Calculated properties

## 2H-tungsten disulfide in #194, strained +3.6% in shear between [1-100] and [0001]
DD-r²SCANH results
calculated band gap: 1.65 eV
measured: WS2 (layered van der Waals crystal, P63/mmc): band gap = 1.4 eV (300 K, ionic liquid-gated ambipolar transistor transfer curves)

## PtSr2Zn in #38
HSE06 results
calculated band gap: 0.00 eV

## GaNb2F11 in Ibam
HSE06 results
calculated band gap: 3.75 eV

## ordered Mg0.25Zn0.75S in #215
HSE06 results
calculated band gap: 3.51 eV
measured: Mg0.25Zn0.75S (alloy, P63mc): band gap = 3.95 eV (film, 300 K, optical transmission)

## IrMnNiTi in #131
r2SCAN results
calculated band gap: 0.00 eV

## Ba3Nb2O9Sr in #164, +2% [11-20] uniaxial strain
GW (G0W0@HSE06) results
calculated band gap: 4.92 eV

## HfPtSSe3 in P3m1, +3% biaxial strain in the (0001) plane
HSE06+D3 results
calculated band gap: 0.87 eV

## PtS10Ti4 in #12
optB88-vdW results
calculated band gap: 0.16 eV

## InPt2Y2 in #65
r2SCAN results
calculated band gap: 0.00 eV

## perovskite strontium hafnium sulfide (100), slab thickness = 3.5 Å
HISS+SOC results
calculated band gap: 1.94 eV

## Nb4O12Sr3 in #204
HSE06 results
calculated band gap: 0.00 eV

## CdLa2MnO6 in #148
B3LYP results
calculated band gap: 3.96 eV

## As3In5S3 in #25, +1.2% equibiaxial strain in (010)
PBE0 results
calculated band gap: 1.62 eV

## Al4As3In2N3 in #156
HSE06 results
calculated band gap: 0.00 eV

## Ca3TeO6 in R-3
HSE06 results
calculated band gap: 5.45 eV

## Pb2CdSe2Te in Cm
DD-RSH-CAM+SOC results
calculated band gap: 0.42 eV

## BrCl3Sb4Se4 in #156
HSE06+D3 results
calculated band gap: 1.51 eV

## CsGe5Nb3 in #191
r²SCAN+rVV10 results
calculated band gap: 0.00 eV

## Bi4ErPaSr2 in #10
r²SCAN+rVV10 results
remark: 4f levels left out
calculated band gap: 0.46 eV

## bismuth niobate (BiNbO4) in #20
HSE06 results
calculated band gap: 4.45 eV
measured: BiNbO4 (phase not stated): band gap = 2.6 eV

## TlIrCl6 in R-3m
r²SCAN+rVV10 results
calculated band gap: 0.91 eV

## B2O6ScY in #148
HSE06 results
calculated band gap: 6.61 eV

## Co3CrS4 in #215, +1% equibiaxial strain in (001)
v2-sregTM results
calculated band gap: 0.00 eV

## LiO6ScSi2 clinopyroxene in #15
HSE06 results
calculated band gap: 7.08 eV

## PuP4O12 in P-1
HSE06 results
calculated band gap: 3.33 eV

## 1T-hafnium disulfide in #164
HSE06+D3(BJ) results
calculated band gap: 1.54 eV
measured: band gap = 2.06 eV (20 K, transmittance and thermoreflectance)

## molybdenum disulfide (MoS2) in #187
HSE06 results
calculated band gap: 1.54 eV

## ordered MoSe0.5Te1.5 in #12, 2D sheet, 1-layer
rev-vdW-DF2 results
calculated band gap: 1.18 eV

## La3Mg3Zn8 in #71
r2SCAN results
calculated band gap: 0.00 eV

## Zr4S3Se2Te3 in P3m1, on the lattice of Mo4S3Se2Te3
rVV10 results
calculated band gap: 0.00 eV

## beryllium sulfide (BeS) in #186
GW (G0W0@r²SCAN) results
calculated band gap: 4.99 eV
measured: BeS (F-43m): band gap = 5.5 eV

## FeHfRhTl in #216
PBEsol+DMFT results
calculated band gap: 0.00 eV